Computed values

r2SCAN+U+rVV10 gives CrTlGe2Br8 [P-3] a Cr local moment of 2.88 Bohr magnetons.

r2SCAN+rVV10 predicts that Pnma HfSi(210) on P63mc AlN(11-20) has a shortest interatomic distance across the interface of 2.16 angstrom and an interfacial dipole of 0.542 eV.

r2SCAN+rVV10 shifted to the HSE06 gap predicts that RaSb2F12 [C2] has a static index of refraction (electronic only) of 1.46, an ε_∞ of 2.13, an optical constant n at 589 nm of 1.47, a birefringence in the long-wavelength limit of 0.009, a birefringence Δn at 589 nm of 0.009 and an Abbe no. of 88.

r2SCAN+rVV10 gives GaInSr2Te5 [Cmc21] a conduction-band effective mass of 0.38 m0.

r2SCAN+rVV10 gives C16H12O [P-1] a conduction-band effective mass of 1.90 m0.

r2SCAN+U with independent particles and HSE06's gap, at long wavelengths predicts that Cs2MnF4 (cesium tetrafluoromanganate(II)) [I4/mmm] (gap: HSE06, wavelength: 589, thickness: 500) has an independent-particle refractive index in the long-wavelength limit of 1.55 and a Δn(ω→0) in the IPA of 0.000.

HSE06+SOC gives holes in LaAs2P3 [P21/m] a Seebeck coefficient at 600 K and a carrier concentration of 1e+18 cm⁻³ of 6 μV K⁻¹, a Seebeck coefficient at 600 K and a carrier concentration of 1e+19 cm⁻³ of 61 μV K⁻¹, a Seebeck coefficient at 600 K and a carrier concentration of 1e+20 cm⁻³ of 175 μV K⁻¹ and a Seebeck coefficient at 600 K and a carrier concentration of 1e+21 cm⁻³ of 48 μV K⁻¹.

r²SCAN predicts that Au2PtCoLa6 [P21/c] has a DOS at E_F with SOC of 1.03 per eV per atom.

r2SCAN+rVV10 with HSE06 band edges gives P42/mnm RuO2(110) on P4/nmm SnO(001) (remark: this method failed a lab check: a barrier's change between two metals on one substrate) a barrier height Φ_Bn of -0.05 eV and a barrier height Φ_Bp of 0.29 eV.

r2SCAN+rVV10 predicts that KHg(CN)2Cl·H2O [Pnma] has a formation energy relative to the convex hull of 298 meV/atom, a cohesive energy E_c of 4.06 eV per atom, a crystallographic density D_x of 3.37 g cm⁻³ and a formation energy per atom including spin-orbit coupling of -0.511 eV per atom. When KHg(CN)2Cl·H2O (Pnma) is measured, the density is 3.15 g/cm³.

WC gives InPd7 [I4/mmm] a DOS within ~0.2 eV of E_F of 1.281 states/eV per atom.

r²SCAN gives EuKO2 [P63/mmc] a conduction-band effective mass of 8.90 m0.

r²SCAN predicts that CrB-type calcium monosilicide [Cmcm] (remark: without LO-TO splitting) has a highest optical phonon frequency at Γ of 380 1/cm. Experiment gives CaSi (Cmcm) a highest zone-centre phonon of 355.9 cm⁻¹ (film, micro-Raman at room temperature).

r2SCAN+rVV10 predicts that the AuIn2 (111)–GeSe monolayer interface has an unrelaxed separation energy per unit area of 0.596 J m⁻², an interfacial spacing of 2.76 angstrom, a work function Φ of the contact of 4.22 eV and a change in E_vac after adding the 2D layer of -0.0208 eV.

r2SCAN+U predicts that Co2CaBa2O6 [R-3m] has a crystallographic density D_x of 4.79 g cm⁻³.

r²SCAN gives PdRhNiZr [Pmmm] an imaginary dielectric function ε_2 (interband only) at 3 eV of 27 and an imaginary dielectric function ε_2 (interband only) at 5 eV of 8.0.